Computed values

Within r2SCAN, C11H19ClNNbOSi (space group P-1) is found to have a r2SCAN gap without the coupling of 3.25 eV.
CuNa₂KBr₄ (space group Cmcm) was studied in r2SCAN, where its r2SCAN gap without the coupling equals 2.71 eV.
ZnNaAsSe₃ (space group P2₁/m) was studied in r2SCAN, where its r2SCAN gap without the coupling equals 1.39 eV.
Ca₃Li₄Si₂N₆ (space group C2/m) was studied in r2SCAN, where its r2SCAN gap without the coupling equals 2.77 eV.
Within r2SCAN, K2HfCl8 (space group C2/m) is found to have a r2SCAN gap without the coupling of 3.25 eV.
Within r2SCAN, SrAgSCl (space group R-3m) is found to have a r2SCAN gap without the coupling of 2.17 eV.
Within r2SCAN, NH₄ZnBr₃ (space group P1) is found to have a r2SCAN gap without the coupling of 4.02 eV.
Within r2SCAN, cubic GaLaO₃ is found to have a r2SCAN gap without the coupling of 3.89 eV. As measured, GaLaO3 (Pnma) has a band gap of 4.4 eV.
Within r2SCAN, MoYB₄ (space group Pbam) is found to have a r2SCAN gap without the coupling of 0.32 eV. In experiments on MoYB4 (Pbam), the band gap is 0.28 eV (resistivity vs temperature).
α-SnF₂ (space group C2/c) was studied in r2SCAN, where its r2SCAN gap without the coupling equals 3.40 eV.
GaYO₃ (space group C2/c) was studied in r2SCAN, where its r2SCAN gap without the coupling equals 4.03 eV.
SiSF₂ (space group Pnna) was studied in r2SCAN, where its r2SCAN gap without the coupling equals 4.58 eV.